Formula  Symmetry  Theory  Remark  Result  experiment
magnesium pyrovanadate (Mg2V2O7)  C2/c  DFT-r2SCAN  -  distance to the convex hull 9 meV per atom; atomization energy per atom 5.74 eV atom⁻¹; mass per unit volume 2.98 g/cm³  Mg2V2O7 (phase not stated): density 3.1 g/cm³ (298 K)
Cs4HF3  Pm-3m  r2SCAN+rVV10  -  distance to the convex hull 7 meV per atom; atomization energy per atom 3.27 eV atom⁻¹; mass per unit volume 4.54 g/cm³  -
Sr7Br2Cl12  P-6  r2SCAN+rVV10  -  distance to the convex hull 30 meV per atom; atomization energy per atom 4.38 eV atom⁻¹; mass per unit volume 3.59 g/cm³  -
Cs2PtF5  P4/mmm  DFT-r2SCAN  -  distance to the convex hull 68 meV per atom; atomization energy per atom 3.75 eV atom⁻¹; mass per unit volume 5.17 g/cm³  -
potassium hypophosphite (KH2PO2)  C2/c  DFT-r2SCAN  -  distance to the convex hull 35 meV per atom; atomization energy per atom 3.88 eV atom⁻¹; mass per unit volume 2.05 g/cm³  -
RbK4Br5  Immm  r2SCAN+rVV10  -  distance to the convex hull 4 meV per atom; atomization energy per atom 3.17 eV atom⁻¹; mass per unit volume 2.96 g/cm³  -
Li2Ba2UN4  C2/m  DFT-r2SCAN  -  distance to the convex hull 32 meV per atom; atomization energy per atom 4.57 eV atom⁻¹; mass per unit volume 7.28 g/cm³; spin-orbit-corrected formation energy per atom -1.054 eV atom⁻¹  -
V(SeO3)2  P21/c  r2SCAN+U  -  distance to the convex hull 0.0 meV per atom; mass per unit volume 3.75 g/cm³  -
HgCdTe2  P-4m2  r2SCAN+rVV10  -  distance to the convex hull 5 meV per atom; atomization energy per atom 2.10 eV atom⁻¹; mass per unit volume 6.80 g/cm³; spin-orbit-corrected formation energy per atom -0.338 eV atom⁻¹  -
CeBr2Cl6  C2/c  r2SCAN+rVV10  -  distance to the convex hull 65 meV per atom; atomization energy per atom 2.96 eV atom⁻¹; mass per unit volume 3.00 g/cm³  -
barium indate (Ba2In2O5)  Ima2  DFT-r2SCAN  -  distance to the convex hull 1 meV per atom; atomization energy per atom 4.88 eV atom⁻¹; mass per unit volume 6.33 g/cm³  -
PdC10N2H8I2Cl2  P-1  r2SCAN+rVV10  -  distance to the convex hull 310 meV per atom; atomization energy per atom 4.68 eV atom⁻¹; mass per unit volume 2.90 g/cm³; spin-orbit-corrected formation energy per atom -0.060 eV atom⁻¹  -
CsMgSb  P4/nmm  r2SCAN+rVV10  -  distance to the convex hull 0.0 meV per atom; atomization energy per atom 2.55 eV atom⁻¹; mass per unit volume 4.33 g/cm³; spin-orbit-corrected formation energy per atom -0.758 eV atom⁻¹  -
Dy2CdGe4O12  P-1  DFT-r2SCAN  4f levels left out  distance to the convex hull 24 meV per atom; mass per unit volume 5.78 g/cm³  -
AlOBr  Pca21  r2SCAN+rVV10  -  distance to the convex hull 30 meV per atom; atomization energy per atom 5.09 eV atom⁻¹; mass per unit volume 3.42 g/cm³  -
MgGaMoO4  Imma  r2SCAN+U  -  distance to the convex hull 0.0 meV per atom; mass per unit volume 5.49 g/cm³  -
Tl3GdI6  C2  r2SCAN+rVV10  -  distance to the convex hull 27 meV per atom; atomization energy per atom 3.05 eV atom⁻¹; mass per unit volume 5.72 g/cm³; spin-orbit-corrected formation energy per atom -0.987 eV atom⁻¹  -
Cs2MnZrSe4  Fddd  r2SCAN+rVV10  -  distance to the convex hull 62 meV per atom; atomization energy per atom 4.14 eV atom⁻¹; mass per unit volume 4.21 g/cm³  -
NaTl2UCl6  C2/m  r2SCAN+U  -  distance to the convex hull 38 meV per atom; mass per unit volume 4.77 g/cm³  -
RbSb3Se5  P21/c  r2SCAN+rVV10  -  distance to the convex hull 0.0 meV per atom; atomization energy per atom 3.06 eV atom⁻¹; mass per unit volume 5.19 g/cm³; spin-orbit-corrected formation energy per atom -0.526 eV atom⁻¹  -
Cs2Sc2US6  C2/m  r2SCAN+rVV10  -  distance to the convex hull 0.0 meV per atom; atomization energy per atom 5.11 eV atom⁻¹; mass per unit volume 4.13 g/cm³; spin-orbit-corrected formation energy per atom -1.980 eV atom⁻¹  -
lithium barium fluoride (LiBaF3)  Pm-3m  DFT-r2SCAN  -  distance to the convex hull 0.0 meV per atom; atomization energy per atom 5.05 eV atom⁻¹; mass per unit volume 5.29 g/cm³  density 5.24 g/cm³ (single crystal)
GdFeO3-type TmVO3  -  r2SCAN+U  4f levels left out  distance to the convex hull 0.0 meV per atom; mass per unit volume 8.17 g/cm³; total magnetic moment without the 4f contribution 0.00 μB per formula unit  -
Na4ScRh3O8  R-3m  DFT-r2SCAN  -  distance to the convex hull 10 meV per atom; atomization energy per atom 4.74 eV atom⁻¹; mass per unit volume 5.46 g/cm³  -
YRhF7  P21/c  DFT-r2SCAN  -  distance to the convex hull 0.0 meV per atom; atomization energy per atom 4.68 eV atom⁻¹; mass per unit volume 4.32 g/cm³  -
C7H4Ag2O6S  C2/c  r2SCAN+rVV10  -  distance to the convex hull 236 meV per atom; atomization energy per atom 5.01 eV atom⁻¹; mass per unit volume 3.41 g/cm³  -
RbGe2SbCl8  P-1  r2SCAN+rVV10  -  distance to the convex hull 71 meV per atom; atomization energy per atom 3.04 eV atom⁻¹; mass per unit volume 3.09 g/cm³; spin-orbit-corrected formation energy per atom -1.184 eV atom⁻¹  -
CsTlMgBr6  P312  r2SCAN+rVV10  -  distance to the convex hull 47 meV per atom; atomization energy per atom 2.81 eV atom⁻¹; mass per unit volume 4.09 g/cm³; spin-orbit-corrected formation energy per atom -1.267 eV atom⁻¹  -
LaH2I3  C2/m  r2SCAN+rVV10  -  distance to the convex hull 93 meV per atom; atomization energy per atom 3.30 eV atom⁻¹; mass per unit volume 3.94 g/cm³; spin-orbit-corrected formation energy per atom -1.080 eV atom⁻¹  -
Sc2AlCrO6  R3  r2SCAN+U  -  distance to the convex hull 52 meV per atom; mass per unit volume 4.32 g/cm³  -
CaFe2O4-type strontium indate  -  DFT-r2SCAN  -  distance to the convex hull 0.0 meV per atom; atomization energy per atom 4.81 eV atom⁻¹; mass per unit volume 6.81 g/cm³  -
rhenium dioxide (ReO2)  Pbcn  DFT-r2SCAN  -  distance to the convex hull 0.0 meV per atom; atomization energy per atom 6.05 eV atom⁻¹; mass per unit volume 11.61 g/cm³; spin-orbit-corrected formation energy per atom -1.621 eV atom⁻¹  density 11.4 g/cm³ (orthorhombic), formation enthalpy -445.2 kJ/mol (at 298 K, by a solid-electrolyte electrochemical cell)